Computed values

Q: What does DFT-r2SCAN give for Pb2InSbO6 (R3)?
A: The average electron effective mass is 0.59 mₑ.

Q: What does r2SCAN+rVV10 give for NaO3 (Pmmn)?
A: The theoretical energy gap is 1.55 eV.

Task: estimate the DFT-PBEsol result for MgGeN2 (R-3m, No. 166).
Answer: theoretical direct band gap 2.820 eV
Experimentally, MgGeN2 (Pna21) has a band gap of 4.28 eV (film, optical transmittance).

Task: estimate the DFT-r2SCAN result for YbBe2N2 (P-3m1).
Answer: modulus of rigidity (G) 151 GPa and E 353 GPa

Q: What does DFT-PBE give for SrCa4As2Te (I4/mcm)?
A: The volume per atom is 30.1 Å³/atom.

Q: What does r2SCAN+rVV10 give for KHF2 (Pa-3)?
A: The net spin moment is 0.00 μB/atom.

Q: What does LAK give for TaNb2VO10 (P-4)?
A: The theoretical direct band gap is 2.691 eV.

Q: What does DFT-r2SCAN give for ScOs2 (P63/mmc)?
A: The mass density is 14.26 g cm⁻³, the formation energy with respect to competing phases is -190 meV per atom, the E_coh is 7.18 eV per atom and the electronic density of states at the Fermi level N(E_F) is 0.88 per eV per atom.

Task: estimate the DFT-r2SCAN result for fcc Na.
Answer: volume per atom 37.7 Å³/atom
Experimentally, Na (Im-3m) has a volume of 37.71 Å³/atom (5 K, diffraction).

Q: What does r2SCAN+rVV10 give for FeSi (Pm-3m, No. 221)?
A: The heat of formation is -0.30 eV per atom.
When FeSi (P213) is measured, the formation enthalpy is -0.39 eV/atom.

Q: What does optB86b-vdW give for monoclinic Ga2Se3?
A: The net spin moment is 0.00 μB/atom.

Q: What does DFT-HSE06 give for ZnTe (F-43m) (-2.4% biaxial strain in the (001) plane)?
A: The theoretical direct band gap is 2.280 eV.
When unstrained ZnTe (sphalerite, F-43m) is measured, the band gap is 2.25 eV (at Γ).

Task: estimate the DFT-r2SCAN result for LiMgNiH6 (F-43m, No. 216).
Answer: mass density 2.54 g cm⁻³, formation energy with respect to competing phases 40 meV per atom, E_coh 2.64 eV per atom and electronic density of states at the Fermi level N(E_F) 0.19 per eV per atom

Task: estimate the LAK result for rutile SnO2 (under an applied pressure of 12 GPa).
Answer: volume per atom 11.6 Å³/atom
Experimentally, SnO2 (P42/mnm) at ambient pressure has a volume of 11.91 Å³/atom (diffraction).

Q: What does DFT-PBEsol give for CaCAs2 (R-3m, No. 166)?
A: The heat of formation is 0.31 eV per atom.

Task: estimate the DFT-PBE result for LiCr2InF8 (I422, No. 97).
Answer: average electron effective mass 0.73 mₑ

Task: estimate the derived from harmonic phonons (r2SCAN+U, with PBE+U's Born charges) result for K2NiF4-type Sr2MnO4.
Answer: volumetric specific heat at 298 K from r2SCAN+U harmonic phonons 2.62 MJ/(m³·K)

Q: What does DFT-PBE give for marcasite-type CrSb2?
A: The theoretical energy gap is 0.00 eV.
Measurements on CrSb2 (Pnnm) find a band gap of 0.14 eV (orthorhombic marcasite, electrical resistivity).

Q: What does DFT (LDA) give for ordered In0.2Ga0.8Sb0.6As0.4 (R3m, No. 160)?
A: The volume per atom is 27.0 Å³/atom.

Task: estimate the DFT-r2SCAN result for Si (P2/m, No. 10).
Answer: heat of formation 0.14 eV per atom

Q: What does r2SCAN+rVV10 give for IrNbO2Cl4 (C2/m, No. 12)?
A: The heat of formation is -1.42 eV per atom.

Task: estimate the DFT-r2SCAN result for CoSn (Pm-3m).
Answer: net spin moment 0.50 μB/atom

Task: estimate the PBE force theorem result for Fe8C (I4/mmm, No. 139) (transition: Curie).
Answer: force-theorem Weiss temperature 1745 K, magnon bandwidth from the magnetic force theorem 728 meV and force-theorem spin wave stiffness coefficient 401 meV Å²

Task: estimate the DFT-r2SCAN result for BaMg2TeO6 (P-31c, No. 163).
Answer: heat of formation -2.36 eV per atom

Q: What does DFT-r2SCAN give for AgNi2Sn (Fm-3m, No. 225)?
A: The heat of formation is -0.01 eV per atom.

Q: What does DFT-r2SCAN give for defect chalcopyrite ZnIn2Te4?
A: The volume per atom is 34.4 Å³/atom.

Q: What does DFT-r2SCAN give for Tl6UO12 (R-3, No. 148)?
A: The mass density is 10.18 g cm⁻³ and the E_coh is 4.03 eV per atom.

Task: estimate the DFT-HSE06 result for Al(SeO3)Br·6H2O (R3, No. 146).
Answer: theoretical energy gap 6.77 eV

Task: estimate the DFT-PBEsol result for a neutral vacancy on the C sublattice (site 1 of 2) in Ge2SiC (Cm, No. 8) (32-site supercell, all Δμ = 0 relative to the elemental phases).
Answer: formation energy E_f 0.45 eV

Q: What does DFT (LDA) give for LaAl6 (Pm-3m, No. 221)?
A: The mean density of states in a window of roughly ±0.2 eV centred on E_F is 0.465 states/eV per atom.

Q: What does r2SCAN+U fit to orders give for Ac2CoMnO6 (C2/m)?
A: The width of the magnon spectrum from mapping the energies of magnetic orders onto a spin model is 172 meV, the θ_CW (fit to energies of magnetic configurations) is 494 K and the magnon stiffness by total-energy mapping analysis is 222 meV Å².

Q: What does r2SCAN+rVV10 give for Cs2AgPSe4 (C2, No. 5)?
A: The heat of formation is -0.77 eV per atom.